Calculated properties

TcCl₂F₅ (space group P-1, triclinic); HSE06; theoretical direct band gap 1.00 eV
C₂₈H₃₄N₈O₄Se₂ (space group P-1, triclinic); HSE06; theoretical direct band gap 3.17 eV; theoretical E_gap with SO coupling 3.12 eV
BaZnH₄ (barium zinc hydride) (space group I4₁/amd, tetragonal); HSE06; theoretical direct band gap 3.41 eV; theoretical E_gap with SO coupling 2.94 eV
GaSiPN4 (space group R-3); HSE06; theoretical direct band gap 5.64 eV
PbTiF₅ (lead titanium fluoride) (space group C2/c, monoclinic); HSE06; theoretical direct band gap 3.55 eV; theoretical E_gap with SO coupling 3.37 eV
CaTa₄O₁₁ (calcium tantalum oxide) (space group P6₃22, hexagonal), on the r2SCAN structure; PBE0; theoretical direct band gap 5.97 eV; vs measured: band gap = 4.4 eV (powder)
RbLaSe2 (space group P63/mmc); r2SCAN+rVV10; theoretical direct band gap 2.90 eV
BaLaNiNbO₆ (space group P1, triclinic); HSE06; theoretical direct band gap 4.78 eV
C₁₀H₂₈N₃₂O₈ (space group P-1, triclinic); r2SCAN+rVV10; theoretical direct band gap 2.56 eV
Sr₃Al₂P₄ (strontium aluminum phosphide) (space group C2/c, monoclinic); HSE06; theoretical direct band gap 1.97 eV
CdAlSiAs3 (space group Cm); HSE06; theoretical direct band gap 0.74 eV; theoretical E_gap with SO coupling 0.67 eV
PbSiF₆ (space group R-3m, rhombohedral); HSE06; theoretical direct band gap 7.93 eV; theoretical E_gap with SO coupling 6.90 eV; theoretical Eg^dir (with SOC) 7.13 eV
CuZnGaTe3 (space group Cm); HSE06; theoretical direct band gap 1.20 eV; theoretical E_gap with SO coupling 0.93 eV
Ruddlesden-Popper K₃Mn₂F₇; HSE06; theoretical direct band gap 5.03 eV
Ag₂AuBr₆ (silver gold bromide) (space group P-1, triclinic); HSE06; theoretical direct band gap 1.40 eV; theoretical E_gap with SO coupling 1.36 eV
TlCu₂TeCl₈ (space group P-1, triclinic); HSE06; theoretical direct band gap 0.76 eV; theoretical E_gap with SO coupling 0.71 eV